{"formula": "Rb2LiLuB2O6", "sg": "P-3m1", "xc": "HSE06 hybrid DFT", "calculated E_g^dir [eV]": 5.78, "ρ_calc [g/cc]": 4.94}
{"formula": "ScFeO3", "sg": "R3m", "xc": "r²SCAN+U+rVV10", "calculated E_g^dir [eV]": 2.22}
{"formula": "BaCo4O8", "sg": "C2/m", "xc": "r2SCAN meta-GGA", "calculated E_g^dir [eV]": 0.53}
{"formula": "ZnLa2BaS5", "sg": "I4/mcm", "xc": "HSE06 hybrid DFT", "calculated E_g^dir [eV]": 2.33}
{"formula": "TiFeO3", "sg": "P-1", "xc": "r²SCAN+U", "calculated E_g^dir [eV]": 2.02}
{"formula": "ZnCdBa2O2S2", "sg": "I-4m2", "xc": "HSE06 hybrid DFT", "calculated E_g^dir [eV]": 2.71}
{"formula": "Sr3Li4Si2N6", "sg": "C2/m", "xc": "HSE06 hybrid DFT", "calculated E_g^dir [eV]": 3.24}
{"formula": "TaTl3S4", "sg": "I-43m", "observed": "optical gap 2.6 eV (optical transmittance edge)", "xc": "HSE06 hybrid DFT", "calculated E_g^dir [eV]": 3.42, "ρ_calc [g/cc]": 6.45, "decomposition energy (negative if stable) [meV per atom]": 10}
{"formula": "V2O3F", "sg": "Pc", "xc": "PBE+U", "calculated E_g^dir [eV]": 0.76}
{"formula": "Hf2LuNaO6", "sg": "Pmn21", "xc": "HSE06 hybrid DFT", "calculated E_g^dir [eV]": 6.53}
{"formula": "TaSn2AlO6", "sg": "R3", "xc": "HSE06 hybrid DFT", "calculated E_g^dir [eV]": 4.04, "calculated band gap in the presence of spin-orbit coupling [eV]": 3.38, "ρ_calc [g/cc]": 5.19, "decomposition energy (negative if stable) [meV per atom]": 33}
{"formula": "NaBeAs", "sg": "F-43m", "observed": "NaBeAs (Ni2In type, P63/mmc): density 3.16 g/cm³ (directly measured density)", "xc": "HSEsol", "calculated E_g^dir [eV]": 2.92, "ρ_calc [g/cc]": 3.71, "decomposition energy (negative if stable) [meV per atom]": 312}
{"formula": "InLaF6", "sg": "P21/m", "xc": "r2SCAN meta-GGA", "calculated E_g^dir [eV]": 6.01}
{"formula": "Re2AgKO8", "sg": "I-4", "xc": "HSE06 hybrid DFT", "calculated E_g^dir [eV]": 4.19}
{"formula": "Ca3SiO", "sg": "R-3m", "observed": "Ca3SiO (Pnma): band gap 0.87 eV (powder, diffuse reflectance)", "xc": "HSE06 hybrid DFT", "calculated E_g^dir [eV]": 1.21, "ρ_calc [g/cc]": 2.59, "decomposition energy (negative if stable) [meV per atom]": 31}
{"formula": "ZnSrF4", "sg": "I41/a", "xc": "HSE06 hybrid DFT", "calculated E_g^dir [eV]": 7.61}
{"formula": "double perovskite WZnSr2O6", "sg": "P21/c", "xc": "r2SCAN meta-GGA", "calculated E_g^dir [eV]": 3.61}
{"formula": "NbTl3Te4", "sg": "I-43m", "xc": "HSE06 hybrid DFT", "calculated E_g^dir [eV]": 1.82}
{"formula": "orthorhombic PdSe2", "sg": "Pbca", "xc": "HSE06 hybrid DFT", "calculated E_g^dir [eV]": 1.24}
{"formula": "CaHF", "sg": "P42/mmc", "xc": "HSE06 hybrid DFT", "calculated E_g^dir [eV]": 4.23}
{"formula": "sulvanite VCu3S4", "sg": "P-43m", "xc": "HSE06 hybrid DFT", "calculated E_g^dir [eV]": 2.38}
{"formula": "BN9", "sg": "R3", "xc": "HSE06 hybrid DFT", "calculated E_g^dir [eV]": 5.13}
{"formula": "LiB3O5", "sg": "Cm", "observed": "LiB3O5 (Pna21): band gap 7.75 eV (298 K, direct), density 2.478 g/cm³ (single crystal)", "xc": "r²SCANh", "calculated E_g^dir [eV]": 5.96, "ρ_calc [g/cc]": 2.22, "decomposition energy (negative if stable) [meV per atom]": 104}
{"formula": "half-Heusler CdLiSb", "xc": "HSE06 hybrid DFT", "calculated E_g^dir [eV]": 0.61, "ρ_calc [g/cc]": 5.49, "decomposition energy (negative if stable) [meV per atom]": 87}
{"formula": "LuKS2", "sg": "R-3m", "xc": "HSE06 hybrid DFT", "calculated E_g^dir [eV]": 4.27, "ρ_calc [g/cc]": 4.63, "decomposition energy (negative if stable) [meV per atom]": -175}
{"formula": "Be2RbCN3", "sg": "Cmcm", "xc": "r²SCAN+rVV10", "calculated E_g^dir [eV]": 1.69}
{"formula": "MgGaSbTe", "sg": "R3m", "xc": "HSE06 hybrid DFT", "calculated E_g^dir [eV]": 1.09}
{"formula": "PbZr3O8", "sg": "P1", "xc": "HSE06 hybrid DFT", "calculated E_g^dir [eV]": 3.44}
{"formula": "Cs4HgTe2I2", "sg": "I4/mmm", "xc": "HSE06 hybrid DFT", "calculated E_g^dir [eV]": 2.25}
{"formula": "TaHgI2Br5", "sg": "P1", "xc": "HSE06 hybrid DFT", "calculated E_g^dir [eV]": 2.63}
{"formula": "CaCO3", "sg": "P-62c", "xc": "HSE06 hybrid DFT", "calculated E_g^dir [eV]": 6.58}
{"formula": "MnSeO3·H2O", "sg": "Ama2", "xc": "r²SCAN+U", "calculated E_g^dir [eV]": 3.69}